Calculated properties

crystal	space group	case	method	remark	result	experiment
RuP<sub>3</sub>O<sub>9</sub>	P-1	T = 600 K	DFT (r2SCAN)	-	a-axis lattice thermal conductivity 3.0 W/m·K; lattice contribution to the b-axis thermal conductivity 2.7 W/m·K; κ<sub>L</sub>,c 2.9 W/m·K	-
α-Y<sub>2</sub>Si<sub>2</sub>O<sub>7</sub>	-	T = 300 K	DFT (r2SCAN)	-	a-axis lattice thermal conductivity 2.2 W/m·K; lattice contribution to the b-axis thermal conductivity 2.4 W/m·K; κ<sub>L</sub>,c 1.7 W/m·K	Y2Si2O7 (C2/m): thermal conductivity 5.4 W/(m K) (295 K)
Ca<sub>3</sub>Sr<sub>2</sub>Sb<sub>4</sub>	P2<sub>1</sub>/c	T = 300 K	r2SCAN+rVV10	-	a-axis lattice thermal conductivity 0.82 W/m·K; lattice contribution to the b-axis thermal conductivity 0.86 W/m·K; κ<sub>L</sub>,c 0.85 W/m·K	-
NaInW2O8	P2/c	at 600 K	DFT (r2SCAN)	-	phonon thermal conductivity 1.9 W/m·K; monoisotopic lattice thermal conductivity 1.9 W/m·K; lattice thermal conductivity including grain-boundary scattering (100 nm grains) 1.7 W/m·K; lattice thermal diffusivity (D<sub>lat</sub>) 0.63 mm²/s; heat capacity at constant volume (C<sub>v</sub>) 3.07 MJ/(m³ K); heat-capacity-weighted anharmonic linewidth (% of frequency) 4.4	-
Ca<sub>7</sub>H<sub>12</sub>Cl<sub>2</sub>	P-6	T = 300 K	DFT (r2SCAN)	-	phonon thermal conductivity 7.3 W/m·K; monoisotopic lattice thermal conductivity 7.7 W/m·K; lattice thermal conductivity including grain-boundary scattering (100 nm grains) 5.3 W/m·K; lattice thermal diffusivity (D<sub>lat</sub>) 4.1 mm²/s; heat capacity at constant volume (C<sub>v</sub>) 1.77 MJ/(m³ K); heat-capacity-weighted anharmonic linewidth (% of frequency) 1.7	-
Ta<sub>2</sub>ZnO<sub>6</sub>	P321	T = 600 K	DFT (r2SCAN)	-	phonon thermal conductivity 2.9 W/m·K; monoisotopic lattice thermal conductivity 2.9 W/m·K; lattice thermal conductivity including grain-boundary scattering (100 nm grains) 2.4 W/m·K; lattice thermal diffusivity (D<sub>lat</sub>) 0.85 mm²/s; heat capacity at constant volume (C<sub>v</sub>) 3.45 MJ/(m³ K); heat-capacity-weighted anharmonic linewidth (% of frequency) 5.8	-
ThSe<sub>3</sub>	P2<sub>1</sub>/m	T = 600 K	r2SCAN+rVV10	-	phonon thermal conductivity 1.3 W/m·K; monoisotopic lattice thermal conductivity 1.3 W/m·K; lattice thermal conductivity including grain-boundary scattering (100 nm grains) 1.0 W/m·K; lattice thermal diffusivity (D<sub>lat</sub>) 0.93 mm²/s; heat capacity at constant volume (C<sub>v</sub>) 1.41 MJ/(m³ K); heat-capacity-weighted anharmonic linewidth (% of frequency) 4.0	-
Ba<sub>2</sub>GeSe<sub>2</sub>S<sub>2</sub>	P2<sub>1</sub>/m	T = 300 K	r2SCAN+rVV10	-	a-axis lattice thermal conductivity 1.1 W/m·K; lattice contribution to the b-axis thermal conductivity 1.4 W/m·K; κ<sub>L</sub>,c 1.4 W/m·K	-
LiSrN	P42/mmc	at 600 K	DFT (r2SCAN)	-	phonon thermal conductivity 5.7 W/m·K; monoisotopic lattice thermal conductivity 5.8 W/m·K; lattice thermal conductivity including grain-boundary scattering (100 nm grains) 4.8 W/m·K; lattice thermal diffusivity (D<sub>lat</sub>) 2.6 mm²/s; heat capacity at constant volume (C<sub>v</sub>) 2.19 MJ/(m³ K); heat-capacity-weighted anharmonic linewidth (% of frequency) 4.4	-
TaLaSr<sub>2</sub>N<sub>4</sub>	Pmn2<sub>1</sub>	T = 600 K	DFT (r2SCAN)	-	a-axis lattice thermal conductivity 3.7 W/m·K; lattice contribution to the b-axis thermal conductivity 2.6 W/m·K; κ<sub>L</sub>,c 4.6 W/m·K	-
CuZn<sub>2</sub>As<sub>2</sub>O<sub>8</sub>	P-1	T = 300 K	DFT (r2SCAN)	-	a-axis lattice thermal conductivity 7.3 W/m·K; lattice contribution to the b-axis thermal conductivity 6.0 W/m·K; κ<sub>L</sub>,c 4.5 W/m·K	-
Hf2MoO6	P-1	at 300 K	r2SCAN+U	-	a-axis lattice thermal conductivity 25 W/m·K; lattice contribution to the b-axis thermal conductivity 16 W/m·K; κ<sub>L</sub>,c 18 W/m·K	-
ordered Y<sub>2</sub>Te<sub>0.5</sub>Se<sub>2.5</sub>	C2/m	T = 300 K	r2SCAN+rVV10	-	a-axis lattice thermal conductivity 2.6 W/m·K; lattice contribution to the b-axis thermal conductivity 5.0 W/m·K; κ<sub>L</sub>,c 1.9 W/m·K	-
RbBa4Sb3O	I4/mcm	at 300 K	r2SCAN+rVV10	-	a-axis lattice thermal conductivity 1.0 W/m·K; lattice contribution to the b-axis thermal conductivity 1.0 W/m·K; κ<sub>L</sub>,c 1.3 W/m·K	-
ErOF	R-3m	at 300 K	DFT (r2SCAN)	-	phonon thermal conductivity 6.5 W/m·K; monoisotopic lattice thermal conductivity 6.5 W/m·K; lattice thermal conductivity including grain-boundary scattering (100 nm grains) 4.6 W/m·K; lattice thermal diffusivity (D<sub>lat</sub>) 2.4 mm²/s; heat capacity at constant volume (C<sub>v</sub>) 2.72 MJ/(m³ K); heat-capacity-weighted anharmonic linewidth (% of frequency) 3.0	-
thiospinel Co<sub>2</sub>ZnS<sub>4</sub>	-	T = 300 K	DFT (r2SCAN)	-	phonon thermal conductivity 28 W/m·K; monoisotopic lattice thermal conductivity 28 W/m·K; lattice thermal conductivity including grain-boundary scattering (100 nm grains) 11 W/m·K; lattice thermal diffusivity (D<sub>lat</sub>) 12 mm²/s; heat capacity at constant volume (C<sub>v</sub>) 2.26 MJ/(m³ K); heat-capacity-weighted anharmonic linewidth (% of frequency) 0.47	-
Pt5Al3	Pbam	at 300 K	DFT (r2SCAN)	metallic, and in good metals electrons carry most of the heat; the lattice part leaves out scattering by electrons, so may be too high	phonon thermal conductivity 2.0 W/m·K; monoisotopic lattice thermal conductivity 2.0 W/m·K; lattice thermal conductivity including grain-boundary scattering (100 nm grains) 1.6 W/m·K; lattice thermal diffusivity (D<sub>lat</sub>) 0.75 mm²/s; heat capacity at constant volume (C<sub>v</sub>) 2.66 MJ/(m³ K); heat-capacity-weighted anharmonic linewidth (% of frequency) 3.7	-
Pd<sub>2</sub>Y<sub>2</sub>O<sub>5</sub>	P4<sub>2</sub>/m	T = 300 K	DFT (r2SCAN)	-	a-axis lattice thermal conductivity 6.7 W/m·K; lattice contribution to the b-axis thermal conductivity 6.7 W/m·K; κ<sub>L</sub>,c 8.7 W/m·K	-
ZnSr<sub>2</sub>O<sub>3</sub>	C2/c	T = 300 K	DFT (r2SCAN)	-	phonon thermal conductivity 2.0 W/m·K; monoisotopic lattice thermal conductivity 2.0 W/m·K; lattice thermal conductivity including grain-boundary scattering (100 nm grains) 1.7 W/m·K; lattice thermal diffusivity (D<sub>lat</sub>) 0.86 mm²/s; heat capacity at constant volume (C<sub>v</sub>) 2.37 MJ/(m³ K); heat-capacity-weighted anharmonic linewidth (% of frequency) 4.3	-
K<sub>3</sub>B<sub>6</sub>O<sub>10</sub>Br	R3m	T = 300 K	DFT (r2SCAN)	-	phonon thermal conductivity 2.4 W/m·K; monoisotopic lattice thermal conductivity 2.4 W/m·K; lattice thermal conductivity including grain-boundary scattering (100 nm grains) 2.0 W/m·K; lattice thermal diffusivity (D<sub>lat</sub>) 1.3 mm²/s; heat capacity at constant volume (C<sub>v</sub>) 1.85 MJ/(m³ K); heat-capacity-weighted anharmonic linewidth (% of frequency) 2.2	-
MnCaTeO<sub>6</sub>	P312	T = 600 K	r2SCAN+U	-	a-axis lattice thermal conductivity 7.9 W/m·K; lattice contribution to the b-axis thermal conductivity 7.9 W/m·K; κ<sub>L</sub>,c 2.9 W/m·K	-
Ca<sub>2</sub>P<sub>2</sub>Se<sub>6</sub>	R-3	T = 300 K	r2SCAN+rVV10	-	phonon thermal conductivity 2.3 W/m·K; monoisotopic lattice thermal conductivity 2.3 W/m·K; lattice thermal conductivity including grain-boundary scattering (100 nm grains) 1.7 W/m·K; lattice thermal diffusivity (D<sub>lat</sub>) 1.6 mm²/s; heat capacity at constant volume (C<sub>v</sub>) 1.41 MJ/(m³ K); heat-capacity-weighted anharmonic linewidth (% of frequency) 1.5	-
Ni<sub>2</sub>SrF<sub>8</sub>	C2	T = 300 K	r2SCAN+U	-	a-axis lattice thermal conductivity 1.7 W/m·K; lattice contribution to the b-axis thermal conductivity 2.1 W/m·K; κ<sub>L</sub>,c 2.6 W/m·K	-
ZnCuYP<sub>2</sub>	P3m1	T = 300 K	DFT (r2SCAN)	-	phonon thermal conductivity 5.8 W/m·K; monoisotopic lattice thermal conductivity 5.9 W/m·K; lattice thermal conductivity including grain-boundary scattering (100 nm grains) 3.9 W/m·K; lattice thermal diffusivity (D<sub>lat</sub>) 2.7 mm²/s; heat capacity at constant volume (C<sub>v</sub>) 2.15 MJ/(m³ K); heat-capacity-weighted anharmonic linewidth (% of frequency) 1.6	-
In<sub>2</sub>CoTeO<sub>8</sub>	Cmmm	T = 600 K	r2SCAN+U	-	phonon thermal conductivity 4.8 W/m·K; monoisotopic lattice thermal conductivity 4.8 W/m·K; lattice thermal conductivity including grain-boundary scattering (100 nm grains) 4.1 W/m·K; lattice thermal diffusivity (D<sub>lat</sub>) 1.4 mm²/s; heat capacity at constant volume (C<sub>v</sub>) 3.28 MJ/(m³ K); heat-capacity-weighted anharmonic linewidth (% of frequency) 5.5	-
MgCaSe<sub>2</sub>	R-3m	T = 600 K	DFT (r2SCAN)	-	a-axis lattice thermal conductivity 2.5 W/m·K; lattice contribution to the b-axis thermal conductivity 2.5 W/m·K; κ<sub>L</sub>,c 3.0 W/m·K	-
Sn<sub>3</sub>Mg<sub>2</sub>O<sub>8</sub>	P6<sub>3</sub>mc	T = 300 K	DFT (r2SCAN)	-	phonon thermal conductivity 12 W/m·K; monoisotopic lattice thermal conductivity 12 W/m·K; lattice thermal conductivity including grain-boundary scattering (100 nm grains) 6.2 W/m·K; lattice thermal diffusivity (D<sub>lat</sub>) 4.7 mm²/s; heat capacity at constant volume (C<sub>v</sub>) 2.55 MJ/(m³ K); heat-capacity-weighted anharmonic linewidth (% of frequency) 1.3	-
Al<sub>2</sub>MgO<sub>4</sub> spinel	-	T = 600 K	DFT (r2SCAN)	-	phonon thermal conductivity 15 W/m·K; monoisotopic lattice thermal conductivity 16 W/m·K; lattice thermal conductivity including grain-boundary scattering (100 nm grains) 11 W/m·K; lattice thermal diffusivity (D<sub>lat</sub>) 4.0 mm²/s; heat capacity at constant volume (C<sub>v</sub>) 3.91 MJ/(m³ K); heat-capacity-weighted anharmonic linewidth (% of frequency) 1.9	-
GaSbO<sub>4</sub>	I4<sub>1</sub>md	T = 600 K	DFT (r2SCAN)	-	phonon thermal conductivity 11 W/m·K; monoisotopic lattice thermal conductivity 11 W/m·K; lattice thermal conductivity including grain-boundary scattering (100 nm grains) 8.0 W/m·K; lattice thermal diffusivity (D<sub>lat</sub>) 3.2 mm²/s; heat capacity at constant volume (C<sub>v</sub>) 3.50 MJ/(m³ K); heat-capacity-weighted anharmonic linewidth (% of frequency) 2.5	-
Rb2BiMoO4(PO4)	Ibca	at 300 K	DFT (r2SCAN)	-	phonon thermal conductivity 0.71 W/m·K; monoisotopic lattice thermal conductivity 0.71 W/m·K; lattice thermal conductivity including grain-boundary scattering (100 nm grains) 0.68 W/m·K; lattice thermal diffusivity (D<sub>lat</sub>) 0.40 mm²/s; heat capacity at constant volume (C<sub>v</sub>) 1.79 MJ/(m³ K)	-
LaInTeO6	P-31c	at 600 K	DFT (r2SCAN)	-	phonon thermal conductivity 3.0 W/m·K; monoisotopic lattice thermal conductivity 3.0 W/m·K; lattice thermal conductivity including grain-boundary scattering (100 nm grains) 2.4 W/m·K; lattice thermal diffusivity (D<sub>lat</sub>) 1.1 mm²/s; heat capacity at constant volume (C<sub>v</sub>) 2.66 MJ/(m³ K); heat-capacity-weighted anharmonic linewidth (% of frequency) 3.0	-
GeSb<sub>4</sub>S<sub>7</sub>	P2<sub>1</sub>/m	T = 300 K	r2SCAN+rVV10	-	lattice contribution to the b-axis thermal conductivity 2.9 W/m·K	-